DFT results

Compound, Symmetry, Case, Theory, Remark, Result, expt.
GaBa3S4Br, Pnma, -, r2SCAN+rVV10, -, Ba 5p PDOS per atom integrated over occupied states 6.0; barycentre of the filled part of the Ba 5p band referenced to the valence band edge Ev -12.02 eV; Ga 4s PDOS per atom integrated over occupied states 0.9; barycentre of the filled part of the Ga 4s band referenced to the valence band edge Ev -7.58 eV; Ga 4p PDOS per atom integrated over occupied states 1.9; S 3p PDOS per atom integrated over occupied states 5.2, -
Sc4As3Sb, Cmmm, -, PBEsol, -, θD from the mean sound velocity 375.1 K, -
GaBi3S6, Cmc21, "N_S defect, Wyckoff site 8b, x = 0.16, y = 0.24, z = 0.78", HSE06, -, (3+/2+) charge transition level above the VBM 0.42 eV; (3+/2+) charge transition level below the CBM 1.72 eV; (2+/+) charge transition level above the VBM 0.42 eV; (2+/+) charge transition level below the CBM 1.72 eV; (+/-) charge transition level above the VBM 1.00 eV; (+/-) charge transition level below the CBM 1.14 eV, -
CaGeTe2, Pm, -, perturbation theory (r2SCAN), -, electronic contribution to the dielectric constant as entered in AMSET 11.9, -
Ga3Co2Mn, P4/mmm, -, r2SCAN, "metallic, and in good metals electrons carry most of the heat", ratio of bulk modulus to shear modulus 2.02; longitudinal elastic wave velocity (vl) 5.02 km s⁻¹; shear wave velocity 2.74 km s⁻¹; average acoustic velocity 3.06 km s⁻¹; Debye temperature TD 393 K; minimal lattice thermal conductivity (k_min) 1.1 W/mK, -
YbEuSi4N7, P63mc, -, r2SCAN, -, V/N 12 Å3/atom, "volume = 11.62 Å³/atom (293 K, diffraction)"
Zr2SrBaO6, I-42m, "(100)-oriented surface, film thickness 11.6 Å", TPSS, doubtful: it includes the strain energy of another functional's geometry, E_surf 1.1 J/m2, -
β-Al0.75In0.25GaO3/β-AlGaO3 heterojunction on β-Al0.75In0.25GaO3(−201), -, -, a dielectric-dependent hybrid + spin-orbit coupling, this method failed a lab check: barrier for holes, valence-band offset (β-Al0.75In0.25GaO3 minus β-AlGaO3) 0.229 eV, -
P4/mbm RbAlF4(001) on R-3m MgCN2(01-12), -, -, r2SCAN+rVV10 with HSE06 band edges, -, valence-band offset (RbAlF4 minus MgCN2) -0.79 eV; conduction-band offset (RbAlF4 minus MgCN2) 3.85 eV, -
AuTi3O, Cmcm, -, r2SCAN, -, real permittivity ε′ at 633 nm -1.7; ε2 at 633 nm 26, -
PbTe, Pm-3m, at 3 GPa, r2SCAN, -, V/N 30 Å3/atom, PbTe (Fm-3m) at ambient pressure: volume = 33.60 Å³/atom (diffraction)
ZnPbSe2, Cm, at the lattice parameters of CdZnSe2, HSE06, -, calculated band-gap energy 1.9 eV, -
zinc-blende MgSe, -, V_Se defect, r2SCAN+rVV10 with HSE06 band edges, -, number of unpaired electrons in the +2 charge state 0.00; number of unpaired electrons in the +1 charge state 1; number of unpaired electrons in the 0 charge state 0.00, -
BaAs2F12, P1, "Si_As defect, 1a site at x = 0.9, y = 0.67, z = 0.74, growth conditions giving the lowest defect formation energy", r2SCAN+rVV10 with HSE06 band edges, further charges may be stable, E_form (EF at midgap) 0.35 eV, -
Ba3Co10O17, R-3m, -, r2SCAN, the magnetic order is undecided, magnetic moment per atom 0.1 μB/atom, -
ordered Mg0.5Zn0.5O, Pna21, -, r2SCAN, -, dimensionless Fröhlich coupling strength for electrons 1.15; conduction-band polaron binding energy 90 meV; effective mass of the electron polaron 0.39 m₀; hole–LO-phonon Fröhlich coupling αh 3.57; polaron binding energy for holes 289 meV; polaron-renormalised hole mass 8.4 m₀, -
cubic GeSe, -, valence-band holes, HSE06 + spin-orbit coupling, -, S at carrier concentration 1e+18 cm⁻³ and T = 300 K 213 μV/K; S at carrier concentration 1e+19 cm⁻³ and T = 300 K 88 μV/K; S at carrier concentration 1e+20 cm⁻³ and T = 300 K 38 μV/K, -
PrLa2Na3Te6, C2/m, -, r2SCAN+rVV10 shifted to the HSE06 gap, -, long-wavelength refractive index 2.60; ε∞ 6.76; refractive index at 589 nm 2.96; long-wavelength birefringence 0.145; birefringence at 589 nm 0.235; photon energy at which the direct absorption coefficient reaches 1 μm⁻¹ 2.71 eV, -
AuCaSi, Imm2, -, r2SCAN, -, σ_abs/V for a small spherical nanoparticle in water at λ = 400–700 nm 12 μm²/μm³; σ_abs/V for a small spherical nanoparticle in water at λ = 700–1350 nm 7.3 μm²/μm³, -
CrGaAg2F8, Cmmm, -, r2SCAN+U, -, ΔEf -2.3 eV per atom, -
PdS2O8, C2/m, n-type carriers, r2SCAN + spin-orbit coupling, "The undoped crystal's own electrons and holes change the coefficient by 10 μV/K or more up to 10¹⁸ per cm³ at 900 K, and the second set's often at heavier doping and lower temperature too. Those values hang on the gap, and on giving electrons and holes the same relaxation time. r2SCAN usually makes a gap too narrow. HSE06 gives these bands a gap of 2.83 eV", maximum PF/τ at 300 K 6.5 ×10¹⁰ W/(m K² s); maximum PF/τ at 600 K 11 ×10¹⁰ W/(m K² s); maximum PF/τ at 900 K 11 ×10¹⁰ W/(m K² s), -
MnAu3NaTe4, P-43m, -, rMS-RPBEl, -, ΔEf -0.2 eV per atom, -
WVN, P4/nmm, -, r2SCAN, -, free-carrier plasma energy without interband screening 3.53 eV; smallest principal Drude plasma energy ħω_p 2.39 eV; lowest plasmon frequency 12.49 eV; solar absorptivity of the opaque material 42 %; visible light transmittance of a 10 nm film 17 %; energy width ΔE of the hyperbolic window 0.00 eV, -
ZrCoCuZn, F-43m, -, PBEsol, -, θD from the mean sound velocity 286.7 K, -